DFT results

1. lead tin selenide PbSn$_{3}$Se$_{4}$ (P2$_{1}$/m): HSE06 calculated electronic band gap 1.10 eV
2. chromium iron germanide Cr$_{2}$Fe$_{3}$Ge$_{2}$ (R3m): r2SCAN imaginary part of the interband dielectric function at 3 eV 15, imaginary part of the interband dielectric function at 5 eV 11
3. Pt5GeAs (P4/mmm): r2SCAN ⟨ε$_{2}$^inter⟩ (800–2500 nm) 26
4. Zr3CBiN (P-3m1): r2SCAN mean atomic volume 16.4 Å^3/atom
5. silver bismuth oxide AgBiO$_{2}$ (C2/m): PBEsol static ε$_{r}$ 22.9
6. Sc$_{2}$GeSe$_{4}$ (Fd$\bar{3}$m), point defect P$_\text{Se}$: r²SCAN+rVV10, against HSE06's band edges E$_{A}$ − E$_{V}$ 0.17 eV, deepest defect energy level (above the VBM or below the CBM, whichever is closer) 0.17 eV, photon energy ħω_max at the maximum of the defect emission band 0.93 eV, classical carrier capture barrier ΔE$_{b}$ 1.48 eV
7. calcium neptunium chloride CaNpCl$_{6}$ (C2/m): r²SCAN+rVV10 splitting between the top valence band and the next same-spin band 0.00 eV
8. intermetallic MgW$_{4}$Ir$_{5}$ (P4/mmm): r2SCAN W 5d projected DOS at the Fermi level (states/eV per W atom) 0.53, Ir 5d projected DOS at the Fermi level (states/eV per Ir atom) 0.36
9. NaInSi$_{2}$O$_{6}$ pyroxene: r2SCAN electronic dielectric constant 2.87, lattice contribution to the static dielectric constant 4.45, refractive index 1.69, optical anisotropy Δn 0.005, R (below E$_{g}$) 0.066, high-frequency polarizability α$_{∞}$ 10.7 Å³ per formula unit; vs observed: refractive index = 1.693 (at 589 nm, petrographic microscope)
10. strontium silver fluoride SrAg$_{2}$F$_{8}$ (I422): vdW-DF-cx mean atomic volume 15.8 Å^3/atom
11. BiSb2Te3 (P-3m1): r²SCAN+rVV10 rms vibrational amplitude of bismuth in the c direction at 298 K 0.141 Å, u$_{rms}$ of Bi perpendicular to c at 298 K 0.110 Å, rms vibrational amplitude of antimony in the c direction at 298 K 0.141 Å, u$_{rms}$ of Sb perpendicular to c at 298 K 0.110 Å, rms vibrational amplitude of tellurium in the c direction at 298 K 0.117 Å, u$_{rms}$ of Te perpendicular to c at 298 K 0.102 Å
12. Zn0.255Cd0.745S (F-43m), random alloy: HSE06 calculated electronic band gap 2.32 eV
13. Cd$_{6}$Mg$_{2}$Se$_{5}$Te$_{3}$ (P3m1): r2SCAN calculated electronic band gap 0.74 eV
14. magnesium vanadium oxide MgV$_{3}$O$_{8}$ (Cm): r²SCAN+U relative change in magnetic moment per unit volumetric strain, (dM/M)/(dV/V) -0.03, inverse volume compressibility 141 GPa
15. vanadium carbide V$_{3}$C (Pmmn): r2SCAN NN V–C separation 1.96 Å
16. Sr3YS4 (Cmmm): r²SCAN+rVV10 Sr 4d projected DOS at the Fermi level (states/eV per Sr atom) 0.28, Y 4d projected DOS at the Fermi level (states/eV per Y atom) 0.79, S 3p projected DOS at the Fermi level (states/eV per S atom) 0.033
17. scandium hafnium phosphide Sc$_{8}$HfP$_{6}$ (R$\bar{3}$), at 1.5 GPa: PBEsol mean atomic volume 19.4 Å^3/atom
18. PrOs2 (Fd-3m): r2SCAN (remark: metallic, and in good metals electrons carry most of the heat) Pugh's ratio B/G 14.3, longitudinal sound velocity 3.84 km/s, sound velocity v$_{T}$ (shear mode) 0.97 km/s, mean sound velocity v$_{m}$ 1.11 km/s, θ$_{Debye}$ 123 K, κ$_{min}$ 0.45 W/mK
19. ZrMoS$_{3}$Te (P3m1): vdW-DF2 mean atomic volume 25.0 Å^3/atom
20. Cmcm Pd$_{3}$S(001)/P6$_{3}$/mmc Lu(10$\bar{1}$0) junction: r²SCAN+rVV10 shortest nearest-neighbour distance across the interface 2.65 Å
21. lithium actinium rhodium hydride Li$_{2}$AcRhH$_{8}$ (P$\bar{3}$m1): r2SCAN principal EFG component V$_{zz}$ at the Li site 0.033 ×10²¹ V/m², quadrupole asymmetry parameter for lithium 0.00, absolute value of eQV_zz/h at the lithium nucleus 0.032 MHz, highest pure quadrupole resonance frequency of lithium 0.016 MHz, principal EFG component V$_{zz}$ at the Ac site -27.2 ×10²¹ V/m², quadrupole asymmetry parameter for actinium 0.00
22. strontium uranium sulfide Sr$_{2}$U$_{3}$S$_{8}$ (C2/m): r²SCAN+rVV10 density of states at the Fermi energy 0.30 per eV per atom
23. Ce$_{3}$AgSiS$_{7}$ (P6$_{3}$): r2SCAN energy above the ground-state hull 0.0 meV atom⁻¹, atomization energy per atom 5.13 eV per atom, crystal density 4.79 g/cc
24. intermetallic Ca$_{8}$Mg$_{2}$Ni (C2/m): r2SCAN bulk modulus B 23 GPa
25. C$_{9}$H$_{12}$N$_{2}$O$_{3}$ (P$\bar{1}$): r²SCAN+rVV10 occupation n_2p per C atom 2.7, C 2p-band center vs. VBM (occupied states) -4.64 eV, occupation n_1s per H atom 0.8, H 1s-band center vs. VBM (occupied states) -5.29 eV, occupation n_2p per O atom 4.5, O 2p-band center vs. VBM (occupied states) -3.55 eV
26. niobium oxide Nb$_{3}$O$_{5}$ (Cm), nonmagnetic calculation: r2SCAN mean atomic volume 11.9 Å^3/atom
27. intermetallic NiPtAl$_{2}$ (Fm$\bar{3}$m), same cell size and shape as NiCuAl$_{2}$: rSCAN density of states within about 0.2 eV of the Fermi energy 0.348 states/eV per atom, mean magnitude of the group velocity on the Fermi surface 8.598 10⁵ m/s, highest spin moment of any atom 0.000 Bohr magnetons
28. A15 Mo$_{3}$Ir: LDA mean atomic volume 14.8 Å^3/atom
29. intermetallic BaCaMgBi$_{2}$ (Cmc2$_{1}$), T/K = 600: r²SCAN+rVV10 upper cut-off frequency enclosing 50% of the integrated spectral thermal conductivity κ(ω) for 100 nm grains 40 cm⁻¹, upper cut-off frequency enclosing 90% of the integrated spectral thermal conductivity κ(ω) for 100 nm grains 84 cm⁻¹
30. copper hafnium zirconium sulfide CuHfZrS$_{4}$ (Imma): r2SCAN ⟨ε$_{2}$^inter⟩ (800–2500 nm) 2.0
31. intermetallic Co$_{2}$PtPd$_{8}$ (C2/m), same cell size and shape as Co$_{2}$PtNi$_{8}$: r2SCAN density of states within about 0.4 eV of the Fermi energy 0.805 states/eV per atom, spin polarisation near the Fermi level -34.91 %, highest spin moment of any atom 2.029 Bohr magnetons
32. intermetallic Zr$_{2}$Ti$_{3}$In$_{3}$ (Immm): r2SCAN elastic constant C$_{44}$ 72.7 GPa, elastic constant C$_{55}$ 74.7 GPa, elastic constant C$_{66}$ 68.5 GPa